Reported measurements

Researchers measured C10H12Na2NiO16 (P-1, Z = 1, 295 K, diffraction) and found that its volume of the unit cell is 422 Å³, or 10.29 Å³ per atom.

Researchers measured K (cI2, Im-3m, 2 atoms per cell, 298 K) and found that its volume of the unit cell is 150.7 Å³, or 75.33 Å³ per atom.

Researchers measured Bi4Rh (cubic Ia-3d, Ia-3d, 120 atoms per cell, 300 K, powder XRD) and found that its volume of the unit cell is 3328 Å³, or 27.73 Å³ per atom.

When Pb8Mn(Si2O7)3 (barysilite, R-3c, hexagonal axes, 216 atoms per cell, X-ray diffraction) is measured, the volume of the unit cell is 3206 Å³, or 14.84 Å³ per atom.

Researchers measured C2O2N2Cl (P21/c, Z = 8, 150 K, diffraction) and found that its volume of the unit cell is 781.8 Å³, or 13.96 Å³ per atom.

Researchers measured FeSc2S4 (normal cubic spinel, Fd-3m, Z = 8, single crystal, 300 K, single-crystal X-ray diffraction) and found that its volume of the unit cell is 1164 Å³, or 20.78 Å³ per atom.

Researchers measured Yb2Se3 (Fddd, Z = 16, 298 K, diffraction) and found that its volume of the unit cell is 2166 Å³, or 27.07 Å³ per atom.

Researchers measured CdGeAs2 (tetragonal, I-42d, Z = 4) and found that its volume of the unit cell is 396.1 Å³, or 24.76 Å³ per atom.

Researchers measured Li2SiO3 (Cmc21, Z = 4, diffraction) and found that its volume of the unit cell is 236.1 Å³, or 9.84 Å³ per atom.

When NaLuS2 (R-3m, hexagonal axes, Z = 3, diffraction) is measured, the volume of the unit cell is 257.9 Å³, or 21.49 Å³ per atom.

Researchers measured BaLiF3 (perovskite, Pm-3m, 5 atoms per cell) and found that its volume of the unit cell is 63.76 Å³, or 12.75 Å³ per atom.